Task: estimate the r²SCAN+U+rVV10 result for C6H4CuN2O10 (C2/c).
Answer: V/N 9.6 Å^3/atom
When it is measured, the volume is 10.21 Å³/atom (293 K, diffraction).

Task: estimate the r²SCAN+D4 result for Bi(N3)3 (P-1).
Answer: V/N 13.7 Å^3/atom

Task: estimate the r2SCAN meta-GGA result for RuRh3Pt4 (C2/m).
Answer: V/N 14.5 Å^3/atom

Q: What does r2SCAN meta-GGA give for Ca6AgIn2 (P42/mnm)?
A: The V/N is 31.4 Å^3/atom.